Simulation summary

Within r²SCAN, the Sr-Ca-Au-Pb compound Sr$_4$Ca$_2$Au$_2$Pb [Immm] is found to have a total magnetic moment per atom of 0.00 μB/atom. MgZnSi2O6 [R3] was studied in rigid-ion Morse (force field), where its B$_0$ equals 194 GPa. Ruddlesden-Popper Al$_2$Sm$_2$SrO$_7$ was studied in GGA-PBE, where its cell volume per atom equals 11.7 Å^3/atom. Within HSE, SrBa$_2$N$_3$H$_3$ [I4mm] is found to have a calculated direct band gap of 2.75 eV. Y2CCl3 [C2/m] was studied in r2SCAN+D4, where its formation enthalpy equals -2.03 eV atom⁻¹. Tl2MoBr4 [P4/mmm] (element: Mo) was studied in PBEsol+U+V, where its average linear-response Hubbard U equals 4.04 eV, its average intersite interaction V with the ligands from linear-response theory equals 0.16 eV and its fraction of d character at the top of the valence band in PBEsol+U+V equals 22 %. cesium barium antimonide (Cs$_4$BaSb$_2$) [R3m] was studied in HSE, where its calculated direct band gap equals 1.61 eV. Within PBEsol+DMFT at 600 K with a fixed double counting, paramagnetic, the K-Fe-Bi compound KFe$_4$Bi$_{12}$ [Im-3] (double counting: fixed, kelvin: 600) is found to have a DMFT spectral gap in the paramagnetic state of 0.0 eV, a mass enhancement m*/m from DFT+DMFT of 2.6, a DMFT electronic specific heat coefficient per formula unit of 260.5 mJ/(mol K²), a DMFT persistent local moment of 1.6 μ_B and an instantaneous on-site magnetic moment m$_{inst}$ (DMFT) of 2.21 μ_B. Mn(HCO$_3$)$_2$ [P2$_1$/c] (double counting: following, kelvin: 600) was studied in PBEsol+DMFT at 600 K, where its magnetic-ion PDOS normalized to the total DOS at the poorer DMFT gap edge (0 when the gap is absent or determined by a wide band) equals 2 % and its average long-lived magnetic moment of the Mn atoms from DMFT equals 4.9 μ_B. Within RPBE, the (001) surface of holmium zirconium antimonide (HoZrSb) [I4/mmm] is found to have a ΔE_N (RPBE) of 0.30 eV. Within r2SCAN, harmonic, ytterbium nickel hydride (YbNiH$_3$) [Pm-3m] is found to have a r2SCAN ratio of the top to the bottom of the first phonon gap (1 if gapless) of 3.13, a highest frequency in the r²SCAN phonon dispersion of 1305 cm⁻¹, a r2SCAN frequency of the lowest optical mode at Γ (negative values denote imaginary frequencies) of 137 cm⁻¹ and a hydrogen phonon band centre ω$_{av}$ from r2SCAN of 927 cm⁻¹. The (11-20) surface of Cu-Al compound Cu$_4$Al$_3$ [R-3m] (4.0 Å film) was studied in GGA-PBEsol, where its surface formation energy equals 1.43 J/m2. A 2D sheet of SnSSe [P3m1] (4 layers) was studied in PBE+D3(BJ), where its cleavage energy equals 0.33 J/m2. Within GGA-PBE, B2 GaNi is found to have a cell volume per atom of 12.4 Å^3/atom. Measurements on it find a volume of 12.02 Å³/atom (diffraction). LaAlCO [P4/nmm] was studied in r²SCAN, where its density ρ equals 5.31 g/cc, its energy relative to the most stable decomposition products equals 106 meV per atom and its energy of cohesion equals 6.12 eV atom⁻¹. Within GW (G0W0@PBE), PbFCl-type CaFCl (+3% biaxial strain in the (001) plane) is found to have a calculated smallest direct gap of 9.008 eV. Within HSE, Sc2UHfN4 [I4/mmm] is found to have a calculated electronic band gap of 0.00 eV. Within GGA-PBEsol, titanium niobium carbide (TiNb$_2$C$_3$) [P-3m1] is found to have a formation enthalpy of -0.75 eV atom⁻¹. A sheet of GeSb2Se2Te2 was studied in rVV10, where its calculated electronic band gap equals 0.35 eV. Within r²SCAN, wurtzite CdSe [P6$_3$mc] is found to have a formation enthalpy of -0.75 eV atom⁻¹. Experimentally, it has a formation enthalpy of -139 kJ/mol (α, 298.15 K, from vapour pressure at 813-1013 K, Knudsen effusion). Within PBE0@PBE, rocksalt LiCl is found to have a calculated electronic band gap of 8.57 eV. In the lab, LiCl (Fm-3m) shows a band gap of 9.4 eV (NaCl structure). beryllium nitride (Be$_3$N$_2$) [R3m] was studied in HSE, where its calculated direct band gap equals 5.13 eV. In the lab, Be3N2 (Ia-3) shows a band gap of 3.8 eV (film, ellipsometry). potassium strontium chromium fluoride (KSrCrF$_6$) [P31c] was studied in r2SCAN+U, where its density ρ equals 3.91 g/cc and its energy relative to the most stable decomposition products equals 23 meV per atom. Within r2SCAN+rVV10, Cs2Ag2ZrTe4 [C222] is found to have a shear modulus of 12.8 GPa and a Young's modulus E of 32 GPa. the Ti-W-Mo-Al compound TiWMoAl [F-43m] was studied in r²SCAN, where its frequency of the lowest Γ-point optical mode (negative values denote imaginary frequencies) equals 134.1 cm⁻¹. palladium fluoride (PdF$_4$) [I4$_1$/a] was studied in HSE, where its calculated direct band gap equals 0.94 eV. Within r²SCAN, ScHf2C3 [I4/mmm] is found to have a total magnetic moment per atom of 0.00 μB/atom. BiCa$_3$S$_3$I$_3$ [R-3m] was studied in HSE, where its calculated direct band gap equals 1.46 eV. Within an optimally tuned hybrid with spin-orbit coupling, La3Cu3P4 [I-43d] is found to have a calculated electronic band gap of 0.88 eV. zinc-blende ZnS [F-43m] (+2% biaxial strain in the (001) plane, other dimensions held) was studied in Stillinger-Weber (force field), where its E$_{strain}$ equals 7.470 meV per atom and its average in-plane stress (tensile positive) equals 2.904 GPa. Within r²SCAN, Cr5GaSi2 [I4/mcm] is found to have a cell volume per atom of 13.0 Å^3/atom. scandium palladium arsenide (ScPdAs) [F-43m] was studied in r2SCAN+rVV10, where its density ρ equals 6.70 g/cc, its energy relative to the most stable decomposition products equals 89 meV per atom and its energy of cohesion equals 5.05 eV atom⁻¹.